Computed values

Calculations on BeLuRbF6 in #11 with r2SCAN meta-GGA (remark: without LO-TO splitting) yield a highest-frequency Γ mode without LO–TO splitting of 851 cm^-1.
With DFT (PBEsol), we obtain for Zn4YMg in #191 (remark: without LO-TO splitting) a highest-frequency Γ mode without LO–TO splitting of 245 cm^-1.
Calculations on half-Heusler IrNbGe with PET-OMat-S (machine-learned potential) (remark: without LO-TO splitting) yield a highest-frequency Γ mode without LO–TO splitting of 220 cm^-1.
Calculations on TaNb3Mo4 in Pmmm (+0.8% uniaxial strain along [010]) with PET-OMat-S (machine-learned potential) (remark: without LO-TO splitting) yield a highest-frequency Γ mode without LO–TO splitting of 247 cm^-1.
Calculations on NaGd(SO4)2·H2O in #154 with r2SCAN meta-GGA (remark: has imaginary modes; without LO-TO splitting) yield a highest-frequency Γ mode without LO–TO splitting of 3797 cm^-1.
Calculations on I2O5 in #14 with r²SCAN+rVV10 (remark: without LO-TO splitting) yield a highest-frequency Γ mode without LO–TO splitting of 838 cm^-1. Experimentally, it has a highest zone-centre phonon of 834 cm⁻¹ (Raman spectroscopy).
With DFT (PBEsol), we obtain for CoMn in #187 (remark: without LO-TO splitting) a highest-frequency Γ mode without LO–TO splitting of 323 cm^-1.
With r²SCAN+rVV10, we obtain for Cd3BeTe4 in P-43m (remark: without LO-TO splitting) a highest-frequency Γ mode without LO–TO splitting of 394 cm^-1.
With DFT (PBEsol), we obtain for CuCeOTe in #129 (remark: without LO-TO splitting) a highest-frequency Γ mode without LO–TO splitting of 401 cm^-1.
Calculations on SiCl3 in #148 with HSE06+D3 (remark: without LO-TO splitting) yield a highest-frequency Γ mode without LO–TO splitting of 621 cm^-1.
With r2SCAN meta-GGA, we obtain for GaNi2Y2 in #71 ((001) in-plane biaxial strain of +1.5%, no out-of-plane cell relaxation) (remark: without LO-TO splitting) a highest-frequency Γ mode without LO–TO splitting of 184 cm^-1.
With DFT (PBEsol), we obtain for Al2AuNb in #123 (-2% (100) biaxial strain) (remark: without LO-TO splitting) a highest-frequency Γ mode without LO–TO splitting of 353 cm^-1.
With PET-OMAD-S (machine-learned potential), we obtain for SnPbGe3Si3 in Pm (-1% biaxial strain in the (001) plane) (remark: without LO-TO splitting) a highest-frequency Γ mode without LO–TO splitting of 385 cm^-1.
Calculations on Ruddlesden-Popper Sr2TiO4 in I4/mmm with LAK (remark: without LO-TO splitting) yield a highest-frequency Γ mode without LO–TO splitting of 559 cm^-1. In experiments on it, the highest zone-centre phonon is 578 cm⁻¹ (powder, Raman).
With r2SCAN meta-GGA, we obtain for Al2MnSe3S in #1 (remark: without LO-TO splitting) a highest-frequency Γ mode without LO–TO splitting of 414 cm^-1.
With r²SCAN+rVV10, we obtain for SnBa5S6 in #12 (remark: has imaginary modes; without LO-TO splitting) a highest-frequency Γ mode without LO–TO splitting of 235 cm^-1.